| Crystal | Space group | System | Method | Remark | Result | measured |
|---|---|---|---|---|---|---|
| C16H14IN3S2 | P1 | - | r2SCAN+D3(BJ)-ATM | - | m_h* (harmonic average over directions) 8.434 m_0 | - |
| B₂Al₅P₇ | R3m | 8 GPa | PBEsol | - | m_h* (harmonic average over directions) 0.376 m_0 | - |
| Cs₂AlCl₅ | I4mm | - | r2SCAN+D4 | doubtful | m_h* (harmonic average over directions) 2.905 m_0 | - |
| BaHfPb₂O₆ | F4̄3m | - | PBEsol | doubtful | m_h* (harmonic average over directions) 1.753 m_0 | - |
| Hg6TeS3Se2 | - | sheet, +0.8% biaxial strain in its plane | PBEsol | doubtful | m_h* (harmonic average over directions) 0.243 m_0 | - |
| ordered Pb₂CdO₂Br₀.₅Cl₁.₅ | P1 | biaxially strained by -0.75% in the (010) plane | LDA | - | m_h* (harmonic average over directions) 1.136 m_0 | - |
| MgZrIrIn | F4̄3m | - | r2SCAN | - | m_h* (harmonic average over directions) 0.543 m_0; Hill-averaged shear modulus G_H 54.35 GPa; E_Hill 144.4 GPa; C11 170.4 GPa; C12 124.8 GPa | - |
| orthorhombic CsPbBr₃ | Pnma | biaxially strained by -0.5% in the (010) plane | r2SCAN | - | m_h* (harmonic average over directions) 1.536 m_0; E_strained − E_unstrained 0.200 meV/atom; avg. in-plane stress (+ = tension) -0.122 GPa | unstrained CsPbBr3 (Pnma): hole mass = 0.26 m_e (angle-resolved photoelectron spectroscopy) |
| ordered Mg₀.₂₅Cd₀.₂₅Zn₀.₅O | I4̄2m | - | PBEsol | - | m_h* (harmonic average over directions) 0.531 m_0 | - |
| Ag₃NbSe₂Te₂ | Cmm2 | - | r2SCAN | - | m_h* (harmonic average over directions) 0.511 m_0 | - |
| Cd4MnSe4Te | I-4 | - | r2SCAN | - | m_h* (harmonic average over directions) 0.226 m_0; Hill-averaged shear modulus G_H 14.97 GPa; E_Hill 40.77 GPa; C11 65.82 GPa; C12 38.83 GPa; C13 43.40 GPa | - |
| HHgOF | Pnma | - | TPSS | - | m_h* (harmonic average over directions) 1.453 m_0 | - |
| LiHf₂N₃ | P3̄m1 | - | r2SCAN | - | m_h* (harmonic average over directions) 0.770 m_0 | - |
| ZrSiC₂ | R3m | - | PBEsol | - | m_h* (harmonic average over directions) 0.774 m_0 | - |
| C₁₂H₁₆CdN₂O₈ | C2/m | - | r2SCAN+D3(BJ) | doubtful | m_h* (harmonic average over directions) 4.334 m_0 | - |
| C₅H₈BrIN₂OTe | P1̄ | - | LDA | doubtful | m_h* (harmonic average over directions) 3.365 m_0 | - |